Computed values

cubic Sc2IrCd (Fm-3m) by DFT-r2SCAN → ρ 8.76 g/cm3, crystal binding energy relative to isolated atoms 4.73 eV/atom, density of states at the Fermi level 0.54 per eV per atom
Bi2MoO5Br2 (Amm2) by r2SCAN+rVV10 → calculated E_gap 1.91 eV
rhombohedral NaNCO (R3m) by PET-MAD-S 1.6 (machine-learned potential) → mean atomic volume 13.9 A^3/atom; vs experiment: volume 13.93 Å³/atom (diffraction)
HfBrCl4 (P-1) by optB86b-vdW → mean atomic volume 29.1 A^3/atom
cubic MgMnCo4 (F-43m) by DFT-PBE → calculated E_gap 0.00 eV
β-SiC, ε_[110] = -2%, uniaxial by DFT-PBE → hole effective mass (harmonic mean over directions) 0.505 m0; vs experiment: unstrained SiC (3C, F-43m): hole mass 0.45 m_e
cubic Co3RuAl4 (Im-3m) by PET-OMAD-S (machine-learned potential) → mean atomic volume 11.8 A^3/atom
cubic SrPb3Te4 (Pm-3m) by DFT-PBE → hole effective mass (harmonic mean over directions) 0.143 m0, arithmetic mean of the Voigt and Reuss shear moduli 20.92 GPa, E_VRH 52.84 GPa, highest zone-center phonon frequency of the computed cell 132.5 cm-1, Poisson's ratio ν_H in the Hill approximation 0.263, v_L (polycrystal) 3.040 km/s